Calculated properties

formula	space group	system	method	remark	result	measured
LiBaVS4	I-4	-	DFT (PBE)	-	mass density 2.92 g/cm3; decomposition energy (negative if stable) -7 meV/atom; cohesive energy 4.33 eV per atom	-
RbLiFe2O4	P6322	-	r2SCAN meta-GGA	-	mass density 3.56 g/cm3; decomposition energy (negative if stable) 12 meV/atom; cohesive energy 4.72 eV per atom	-
Ga6Al	R-3m	-	r²SCAN+rVV10	-	mass density 6.12 g/cm3; cohesive energy 3.02 eV per atom; total DOS at the Fermi energy 0.391 per eV per atom	-
TaWSi<sub>4</sub>	P4/mmm, no. 123	-	rev-vdW-DF2	-	heat of formation -0.4 eV per atom	-
YCo<sub>2</sub>Si	R-3m, no. 166	-	DFT (PBE)	-	heat of formation -0.5 eV per atom	-
Na<sub>2</sub>CdH<sub>4</sub>	Pbam, no. 55	-	r2SCAN meta-GGA	-	theoretical energy band gap 2.3 eV	-
InTiSBr5	P2/m	orbitals: Br In S Ti	r²SCAN+rVV10	-	S p contribution to the monolayer valence band maximum 40 %; Ti s-projected share of the highest occupied states of the isolated monolayer 0.0 %; Ti-d weight at the VBM (freestanding layer) 8 %; proportion of bromine s states at the bottom of the conduction band of a free-standing single layer 0.0 %; Br p contribution to the monolayer conduction band minimum 8 %; proportion of indium s states at the bottom of the conduction band of a free-standing single layer 5 %	-
YZrCu<sub>4</sub>Si<sub>4</sub>	P4/mmm, no. 123	-	linear response in PBEsol	-	electron-phonon coupling constant λ 0.19	-
SiO<sub>2</sub> (silica)	Ama2, no. 40	-	r2SCAN meta-GGA	-	volume 15 A^3/atom	SiO2 (P3221): volume = 12.56 Å³/atom (diffraction)
Rh<sub>2</sub>BeH<sub>2</sub>	I4/mmm, no. 139	-	DFT (PBEsol)	-	heat of formation -0.3 eV per atom	-
rutile-type manganese(II) fluoride	-	substitutional bismuth impurity at the manganese site, on 1 of 8 sublattice sites	DFT (PBEsol)	doubtful: the run may have ended in a false, metastable or unconverged electronic or spin state	net magnetic moment of the simulation cell (spin only) 6 Bohr magnetons	-
TiNi<sub>4</sub>As<sub>2</sub>	P4<sub>2</sub>/mnm, no. 136	double counting: fixed, kelvin: 600	PBEsol+DMFT at 600 K with a fixed double counting, paramagnetic	-	DMFT bandgap E<sub>g</sub> in the PM phase 0.0 eV; ratio of the DMFT effective mass to the band mass 1.4; γ per formula unit (DMFT) 25.0 mJ/(mol K²); largest dynamically screened local magnetic moment along a single axis in the paramagnetic phase (DMFT) 0.3 Bohr magnetons; largest single-axis instantaneous local moment from dynamical mean-field theory 1.66 Bohr magnetons	-
half-Heusler ScNiSb	-	(001) plane strained biaxially by +0.75%	GW (G0W0 from PBE)	-	theoretical energy band gap 0.6 eV	unstrained ScNiSb (F-43m): band gap = 0.38 eV (Arrhenius fit of resistivity)
Cs<sub>4</sub>ZnGe<sub>3</sub>Cl<sub>12</sub>	Cm, no. 8	-	r²SCAN+rVV10	-	heat of formation -1.7 eV per atom	-
Rh3TlB2	R-3m	-	r²SCAN+rVV10	-	total magnetic moment per atom 0.0 Bohr magnetons per atom	-
NaPdSe	P4/nmm, no. 129	-	r2SCAN meta-GGA	-	heat of formation -0.6 eV per atom	-
Lu2CdO4	Fd-3m	-	DFT (PBE)	-	mass density 8.30 g/cm3; decomposition energy (negative if stable) 32 meV/atom; cohesive energy 5.86 eV per atom	-
LiSr2Cu3Se4	P21/m	Cu vacancy	the study of a defect (r²SCAN+rVV10, against HSE06's band edges)	-	defect formation energy at mid-gap under the most favorable growth conditions -0.39 eV	-
BaSn	Cmcm	-	DFT-LDA	-	density of states N(E) averaged over approximately E<sub>F</sub> ± 0.2 eV 0.370 states/eV per atom; mean Fermi velocity ⟨v<sub>F</sub>⟩ 3.993 10⁵ m/s	-
ThNI (thorium nitride iodide)	P4/nmm, no. 129	-	HSE06+D3	-	volume 24 A^3/atom	-
NaCoS<sub>2</sub>	P-1, no. 2	-	r2SCAN meta-GGA	-	mass density 2.96 g/cm3; decomposition energy (negative if stable) 158 meV/atom; cohesive energy 3.61 eV per atom	-
Co<sub>4</sub>Zn	P4<sub>1</sub>2<sub>1</sub>2, no. 92	-	r2SCAN meta-GGA	-	total magnetic moment per atom 1.4 Bohr magnetons per atom	-
Gd6CoCuIn	Immm	-	r2SCAN meta-GGA	-	heat of formation -0.2 eV per atom	-
ScGaN<sub>2</sub>	R-3m, no. 166	under an applied pressure of 16 GPa	DFT (PBEsol)	-	volume 10 A^3/atom	-